HSE06 hybrid DFT gives a neutral Va_{In} center (site 3 of 5) in Ca3MgIn12 [P4/mmm] (32-atom supercell) a density of states within about 0.4 eV of the Fermi energy of 0.413 states/eV per atom. r2SCAN meta-GGA predicts that HfRuCoAl [F-43m] has a density of states within about 0.4 eV of the Fermi energy of 0.156 states/eV per atom. r2SCAN meta-GGA gives MnB2 [P6/mmm] a density of states within about 0.4 eV of the Fermi energy of 0.144 states/eV per atom, a maximum local spin moment of 2.993 Bohr magnetons and an orbital moment of the most magnetic element of 0.005 Bohr magnetons. As measured, it has an ordered moment of 2.6 μB (powder, for Mn, neutron diffraction). r2SCAN+SOC gives a P_{S} center (site 2 of 2) in Sc6Se2S3 [C2/m] (1/9 substitution) a density of states within about 0.4 eV of the Fermi energy of 0.500 states/eV per atom. HSE06 hybrid DFT gives a Ca_{La} center in MgLa2Si2 [P4/mbm] (1/12 substitution) a density of states within about 0.4 eV of the Fermi energy of 0.317 states/eV per atom. r2SCAN+SOC gives a Ta_{Hf} center in HfTiGe [P31m] (1/9 substitution) a density of states within about 0.4 eV of the Fermi energy of 0.511 states/eV per atom. vdW-DF3-opt1 predicts that SrPt3C [P4mm] has a density of states within about 0.4 eV of the Fermi energy of 0.225 states/eV per atom. r2SCAN meta-GGA predicts that CoNi2Si3 [P21/m] has a density of states within about 0.4 eV of the Fermi energy of 0.244 states/eV per atom.